[HSEsol] MgCu2TiSe4 (space group I-4, No. 82), on the lattice of MgCu2TiS4: calculated smallest direct gap = 2.261 eV
[DFT (LDA)] V2MoO8 (space group Cmm2, No. 35), +1% biaxial strain in the (001) plane: calculated smallest direct gap = 0.894 eV
[vdW-DF2] Cs2TlAlCl6 (space group Fm-3m, No. 225), on the lattice of Cs2TlRhCl6: calculated smallest direct gap = 3.950 eV
[DFT-HSE06] Al2SiO5 (space group Cmcm, No. 63), on the lattice of Al2TiO5: calculated smallest direct gap = 6.484 eV, hole effective mass mh* harmonically averaged over directions = 1.820 m₀ [lab value: unstrained Al2SiO5 (Pnma): band gap = 9.1 eV (single crystal, XPS valence edge plus core-level electron energy loss onset)]
[DFT-r2SCAN] rhombohedral perovskite BiAlO3, +1% biaxial strain in the (11-20) plane, other dimensions held: calculated smallest direct gap = 3.484 eV
[DFT-HSE06] CdZnS2 (space group Pmc2_1, No. 26), (010)-oriented surface, 13.8 Å film: calculated smallest direct gap = 2.776 eV
[SCAN] ScInGaN3 (space group P3m1), at 6 GPa: calculated smallest direct gap = 2.345 eV
[evGW@r2SCAN] Mg2TaN3 (space group Cmc2_1, No. 36): calculated smallest direct gap = 5.112 eV